Formula & Symmetry & System & experiment & Theory & Remark & Result \\
\hline
Zr2Ni9Zn & P4/mmm & - & - & r²SCAN & - & net magnetic moment 0.1 μB per atom \\
Fe5Pb & P4/mmm & ferromagnetic (110) sheets with alternating magnetization & - & GGA-PBEsol & - & net magnetic moment 0.0 μB per atom \\
PrTi2Al20 & Fd-3m & (110) surface plane, terminated by 1.5 Al (out of 5 Al), with half a layer of TiAl, 2 Al, 3.5 Al (out of 5 Al) and PrTiAl5 beneath & - & r²SCAN & - & work function 4.3 eV \\
CuPt-ordered InAlP2 & R3m & -1% uniaxial strain along [0001] & Al0.5In0.5P (alloy, F-43m): smallest direct gap = 2.61 eV (film, 6e+17 carriers per cm³, p-type cladding layer in laser structure, photoreflectance) & GLLB-SC & - & calculated band gap 2.5 eV \\
FeRhCu2 & I-4m2 & - & - & r²SCAN & - & states at the Fermi level 0.49 per eV per atom \\
P6322 Ni3N(10-11) on P63/mmc MoSe2(0001) & - & - & - & r2SCAN+rVV10 with HSE06 band edges & this method failed a lab check: a barrier's change between two metals on one substrate & electron barrier 0.53 eV; hole barrier 0.88 eV \\
LiBiCu2O4 & P4/nmm & - & - & r2SCAN with spin–orbit coupling & - & orbital moments (spins along c, Cu) 0.056 μB; orbital moments (spins along c, O) -0.005 μB; orbital moments (spins along a, Cu) 0.034 μB; orbital moments (spins along a, O) -0.003 μB \\
Bi15Po2O16Cl15 & P4mm & - & - & HSE06+D3 & - & calculated band gap 1.9 eV \\
Na3In3IrO8 & R-3m & - & - & r²SCAN & - & electron density of states mass 1.7 m_e; effective density of conduction states at 300 K 5.4e+19 per cm³; distance to the next conduction band of its spin 1.59 eV; distance to the conduction bottom of the other spin 1.42 eV; hole mass 4.6 m_e; hole density of states mass 6.5 m_e \\
Cu8SeS5 & F-43m & - & - & r²SCAN & - & interband ε2 (3 eV) 3.8; interband ε2 (5 eV) 10 \\
Ir2P(110) [Fm-3m] on BP(110) [F-43m] & - & - & - & r2SCAN+rVV10 & - & shortest distance across 2.00 Å; interface dipole 0.04 eV \\
C14H8N6Ni2 & C2/c & - & - & r2SCAN+rVV10 & - & gap slope with pressure -104 meV/GPa; calculated gap slope with log volume 2.37 eV; calculated least direct gap slope with log volume 2.11 eV; log moment slope with log volume -0.02; hydrostatic bulk modulus 22.9 GPa \\
rock-salt GaN & Fm-3m & - & GaN (P63mc): volume = 11.52 Å³/atom (diffraction) & r²SCAN & - & volume 9 Å³ per atom \\
CO2 (carbon dioxide) & Pa-3 & (211) surface plane & - & r2SCAN+rVV10 & - & surface energy 0.1 J/m² \\
In3SnS6 & P21/m & - & - & r2SCAN+rVV10 & - & field gradient Vzz (Sn) 5.49 ×10²¹ V/m²; field gradient's asymmetry (Sn) 0.58 \\
IrCuZnGa & I-4m2 & - & - & HSE12 & - & density of states within about 0.2 eV of the Fermi level 0.216 states/eV per atom; mean Fermi velocity 9.846 10⁵ m/s \\